First-principles data

SSeSn4Te2 (space group R-3m) (on the lattice of Pb4SSeTe2) was studied in r²SCAN, where its ⟨dNN⟩ equals 3.110 Å and its mean distance between the tin site and the 6 closest atoms equals 3.153 Å. Within r²SCAN, Ni2RhTi (space group P4/mmm) is found to have a mean imaginary part of the interband dielectric function from 800 to 2500 nm of 29. Within r2SCAN+rVV10, WTe3O12 (space group R-3) is found to have a magnetic moment per atom of 0.00 μB per atom. The (0001) surface of Ti2CBr2 (space group P-3m1) was studied in r2SCAN+D4, where its surface energy σ equals 0.12 J/m². C8H12Cl2N2O2 (space group P-1) was studied in r2SCAN+rVV10, where its electron DOS effective mass equals 6.7 m_0, its NC (300 K) equals 4.3e+20 cm⁻³, its spacing of the two lowest CBs equals 0.05 eV, its mh equals 6.6 m_0, its hole DOS mass mdh equals 9.6 m_0 and its NV (300 K) equals 7.4e+20 cm⁻³. SrHgS2 (space group R-3m) was studied in r2SCAN+rVV10, where its atomic volume equals 33.2 Å3/atom. Within r2SCAN shifted to the HSE06 gap, Ge4K4Li2O13Ti (space group P4nc) is found to have a refractive index perpendicular to the c axis at 589 nm of 1.70 and a refractive index at 589 nm for light polarized along c of 1.71. Within PBEsol+D3(BJ), CdSnO3 (cadmium metastannate) (space group R3c) is found to have a calculated maximum gap around the Fermi energy of 0.819 eV and a calculated E_LUMO − E_HOMO of 0.819 eV. Experiment gives CdSnO3 (Pnma) a band gap of 3.0 eV (powder). Within r2SCAN+U, CoF6Zn (space group P-31c) is found to have an E above hull of 9 meV/atom and a D_calc of 4.49 g/cm^3. Within r2SCAN + spin-orbit coupling, SrCo2In5 (space group Immm) is found to have a mL(Co) with spins along the a direction of 0.095 Bohr magnetons. Within r²SCAN, F6HfSr (space group Fm-3m) is found to have a calculated minimum direct band gap of 8.052 eV. Within r2SCAN+U, HfO5V2 (space group Cmc21) is found to have a max. atomic moment of 1.51 Bohr magnetons, a μ0M of 0.00 T and an energy change from FM to the most stable non-FM ordering of -4 meV per magnetic atom. Within HSE, C22H16N2O8 (space group P-1) is found to have a calculated minimum direct energy gap of 3.23 eV and a calculated band gap including spin-orbit coupling of 3.23 eV. Within r²SCAN, Ni2FeSe4 (space group C2/m) is found to have a TC of 656 K, a magnetic transition temperature (MFA) of 811 K, a Curie-Weiss temperature θCW of 811 K and an energy width of the spin-wave spectrum of 163 meV. Within r2SCAN+rVV10, P3SbTe4Y8 (space group R-3m) is found to have a 4d-projected local density of states at the Fermi level per eV per yttrium atom of 0.58, a 5s-projected local density of states at the Fermi level per eV per antimony atom of 0.003, a 5p-projected local density of states at the Fermi level per eV per antimony atom of 0.083, a 3p-projected local density of states at the Fermi level per eV per phosphorus atom of 0.051, a 5s-projected local density of states at the Fermi level per eV per tellurium atom of 0.003 and a 5p-projected local density of states at the Fermi level per eV per tellurium atom of 0.080. W18O49 (space group P2/m) was studied in vdW-DF-cx, where its unit-cell parameter a equals 14.074 Å, its lattice parameter b equals 3.796 Å, its lattice constant c equals 17.741 Å and its angle β between lattice vectors a and c equals 110.58 deg. In experiments on it, a = 18.318, b = 3.783, c = 14.028 Å (diffraction structure refinement, on the paper's own axes). Within r²SCAN, Sc2N (space group R-3m) is found to have a ⟨q_Bader⟩(N) of -2.08 e. S4Se2Sn2Zr (space group C2/m) was studied in rev-vdW-DF2, where its calculated VBM–CBM gap equals 0.23 eV. Within TPSSh, AlBiGaSb (space group Cc) (remark: doubtful: it includes the strain energy of another functional's geometry) is found to have an enthalpy of mixing ΔH_mix from the I-42d end members GaAlBi2 and GaAlSb2 of 6.159 meV/atom. Within GGA-PBEsol, CsSbZn (space group P63/mmc) (remark: doubtful) is found to have a conduction-band effective mass of 0.05 m_0. Cl6Fe2Pb (space group C2/c) was studied in r2SCAN+U+rVV10, where its Pb 6s orbital occupancy per atom equals 2.0, its occupied Pb 6s band center relative to the valence band maximum equals -6.67 eV, its Pb 6p orbital occupancy per atom equals 1.2, its Fe 3d orbital occupancy per atom equals 6.2, its occupied Fe 3d band center relative to the valence band maximum equals -3.58 eV and its Cl 3p orbital occupancy per atom equals 5.6. Within r²SCAN, AlGe3Ti6 (space group Cmcm) is found to have an atomic volume of 16.2 Å3/atom. Within GGA-PBEsol, C4Hf2SiTi (space group P3m1) is found to have a lowest optical-branch frequency at the BZ center (negative for an imaginary mode) of 45.75 cm⁻¹. Within r²SCAN, La(BF4)3 (space group P63/m) is found to have a La 5d orbital occupancy per atom of 0.8, an occupied La 5d band center relative to the valence band maximum of -3.58 eV, a La 4f orbital occupancy per atom of 0.2, an occupied La 4f band center relative to the valence band maximum of -2.57 eV, a B 2p orbital occupancy per atom of 0.8 and an occupied B 2p band center relative to the valence band maximum of -4.40 eV.